Simulation summary

When SeO2 (Ama2) is calculated with DFT (PBEsol), the lowest optical phonon at the zone centre (negative if imaginary) is 109.2 cm⁻¹.
We ran r²SCAN+rVV10 with HSE06 band edges on antisite Cd on the Rb sublattice (Cd_Rb) in RbCdCl3 (Pnma) and found that its unpaired electrons (charge +1) is 0.00, its unpaired electrons (charge 0) is 1 and its unpaired electrons (charge -1) is 0.00.
We ran DFT (r2SCAN) on Pb2MnGa2O6 (R-3m) (at 5 GPa) and found that its volume is 13.4 Å³/atom.
When KNa2Sb (Fm-3m) is calculated with r²SCAN+rVV10, the magnetic moment is 0.00 μB/atom.
When In3Bi6SbAs2 (C2/m) is calculated with PET-MAD-S 1.6 (machine-learned potential), the lowest optical phonon at the zone centre (negative if imaginary) is -35.33 cm⁻¹.
When CoHf2N2 (I4/mmm) is calculated with DFT (r2SCAN), the elastic constant (C11) is 508 GPa, the elastic constant (C12) is 161 GPa, the elastic constant (C13) is 131 GPa, the elastic constant (C33) is 458 GPa, the elastic constant (C44) is 139 GPa and the elastic constant (C66) is 235 GPa.
We ran HSE06+SOC on p-type carriers in hexagonal La2O3 and found that its highest power factor over relaxation time (300 K) is 35 ×10¹⁰ W/(m K² s), its highest power factor over relaxation time (600 K) is 53 ×10¹⁰ W/(m K² s) and its highest power factor over relaxation time (900 K) is 59 ×10¹⁰ W/(m K² s).
We ran GLLB-SC on Sr2CaI6 (C2/m) and found that its theoretical smallest direct gap is 6.568 eV.
When V3Ni4P4 (Pm) is calculated with DFT (r2SCAN) (remark: metallic, and in good metals electrons carry most of the heat), the bulk over shear modulus is 1.87, the longitudinal sound speed is 7.09 km/s, the transverse sound speed is 3.96 km/s, the mean sound speed is 4.41 km/s, the Debye temperature is 568 K and the minimum lattice thermal conductivity is 1.6 W/(m K).
We ran r²SCAN+U on CaV(PO4)2 (C2/m) and found that its largest spin moment within a sphere is 0.81 μB.
When Sr2AuN (Cmcm) is calculated with DFT (r2SCAN), the field gradient Vzz (N) is -0.67 ×10²¹ V/m², the quadrupole coupling size (N) is 0.333 MHz and the highest NQR line (N) is 0.267 MHz.
When Cu2Si2As3P (C2) (at 600 K) is calculated with DFT (r2SCAN) (remark: metallic, and in good metals electrons carry most of the heat; the lattice part leaves out scattering by electrons, so may be too high), the lattice thermal conductivity (a) is 4.8 W/(m K), the lattice thermal conductivity (b) is 4.8 W/(m K) and the lattice thermal conductivity (c) is 3.7 W/(m K).
We ran vdW-DF-cx on Sr2Bi2Se5 (P-3m1) and found that its theoretical band gap is 0.58 eV.
We ran DFT (r2SCAN) on DyWO4Cl (C2/m) and found that its elastic constant (C44) is 16.6 GPa, its elastic constant (C55) is 36.3 GPa, its elastic constant (C66) is 4.0 GPa, its elastic constant (C15) is 10.0 GPa, its elastic constant (C25) is -1.7 GPa and its elastic constant (C35) is -5.0 GPa.
When MnCo5 (P4/mmm) is calculated with DFT (r2SCAN), the volume is 11.4 Å³/atom.
We ran r²SCAN+rVV10 on EuLu2Po4 (P2/m) and found that its volume is 36.4 Å³/atom.
We ran r²SCAN+rVV10 on C16H19NO (P-1) and found that its electron density of states mass is 7.6 m_e, its effective density of conduction states at 300 K is 5.3e+20 per cm³, its distance to the next conduction band is 0.00 eV, its hole mass is 26 m_e, its hole density of states mass is 12 m_e and its effective density of valence states at 300 K is 1e+21 per cm³.
We ran DFT (r2SCAN) on CaAu4Ga4 (P4_2/nmc) and found that its electrons per atom (filled shells, Au 5d) is 9.6, its band centre from the Fermi level (filled shells, Au 5d) is -5.25 eV, its electrons per atom (filled shells, Ga 4s) is 1.3, its band centre from the Fermi level (filled shells, Ga 4s) is -6.64 eV, its electrons per atom (filled shells, Ga 4p) is 2.4 and its band centre from the Fermi level (filled shells, Ga 4p) is -3.83 eV.
When Lu2Co3NiSi4 (I2_12_12_1) is calculated with r²SCAN+rVV10, the theoretical band gap is 0.00 eV.
We ran DFT (r2SCAN) on Cu14AuAs (Amm2) and found that its mean Bader basin volume (Cu) is 11.6 Å³, its mean Bader basin volume (Au) is 17.3 Å³ and its mean Bader basin volume (As) is 15.5 Å³.
Measurements on Cu3SbSe3 (Pnma) find a volume of 20.70 Å³/atom (diffraction). We ran AM05 on bytízite (Cu3SbSe3) and found that its volume is 20.1 Å³/atom.
When a H interstitial defect (H_i) in KC3O4N3 (C2/m) is calculated with r²SCAN with HSE06 band edges, the unpaired electrons (charge +1) is 0.00 and the unpaired electrons (charge 0) is 1.
We ran PBEsol+DMFT on MoMnPt4Al2 (P4mm) and found that its largest lasting moment of a d shell in the paramagnet is 3.677 μB and its largest instantaneous moment of a d shell is 3.809 μB.
When RbLi4Ag3F12 (Im-3) is calculated with DFT (r2SCAN), the Curie temperature is 2.6 K, the mean field temperature is 3.1 K, the Curie Weiss temperature is 3.1 K and the magnon bandwidth is 3.3 meV.